Q: What does HSE06 give for O5Si2Sn in P21/c, no. 14?
A: The computed minimum vertical gap between the valence and conduction bands is 4.61 eV, the computed Eg (with SOC) is 4.43 eV, the density ρ is 2.67 g/cm3 and the energy relative to competing phases is 37 meV atom⁻¹.

Q: What does r2SCAN give for Pd2Si2Sr in I4/mmm, no. 139?
A: The shear modulus μ is 47.1 GPa, the Young's modulus E is 122 GPa, the lateral contraction ratio ν is 0.30, the density ρ is 6.40 g/cm3, the B is 100 GPa and the universal elastic anisotropy index is 0.27.

Q: What does r²SCAN with HSE06 band edges give for interstitial Ag in AgCu3O2 in R-3m?
A: The (0/+) CTL above the VBM is 1.61 eV and the (0/+) CTL below the CBM is 0.34 eV.

Q: What does HSE06+D3 give for C6H6S6 in P21/c (at 6 GPa)?
A: The atomic volume is 10.9 A^3/atom.
In experiments on C6H6S6 (P21/c) at ambient pressure, the volume is 14.51 Å³/atom (293 K, diffraction).

Task: estimate the r²SCAN+rVV10 result for a film of cubic ScPt(110) on hexagonal TaSi2(10-10).
Answer: work of separation W_sep 3.28 J m-2, minimum interfacial distance 2.47 Å and work function of ScPt minus that of TaSi2 -0.137 eV

Task: estimate the r2SCAN result for Zr-site Ge adjacent to Zr-site Ge (GeZr–GeZr) in monoclinic zirconium(IV) oxide in P21/c, no. 14.
Answer: binding energy (Ge_Zr^× + Ge_Zr^• → (Ge_Zr–Ge_Zr)^•, positive if bound) 0.50 eV, binding energy (Ge_Zr^× + Ge_Zr^× → (Ge_Zr–Ge_Zr)^×, positive if bound) 0.36 eV, binding energy (Ge_Zr′′ + Ge_Zr^× → (Ge_Zr–Ge_Zr)′′, positive if bound) 0.44 eV and binding energy (Ge_Zr′′ + Ge_Zr′′ → (Ge_Zr–Ge_Zr)′′′′, positive if bound) -0.38 eV

Task: estimate the r2SCAN result for Ti2VC2 in C2/m.
Answer: one-dimensional rms displacement of Ti atoms at 0 K 0.037 Å, one-dimensional rms displacement of V atoms at 0 K 0.038 Å and one-dimensional rms displacement of C atoms at 0 K 0.050 Å

Task: estimate the r²SCAN+rVV10 with HSE06 band edges result for Fm-3m Li2Te(111) on F-43m AlP(110).
Answer: valence-band edge of Li2Te above that of AlP 0.0889 eV and conduction-band edge of Li2Te above that of AlP 0.743 eV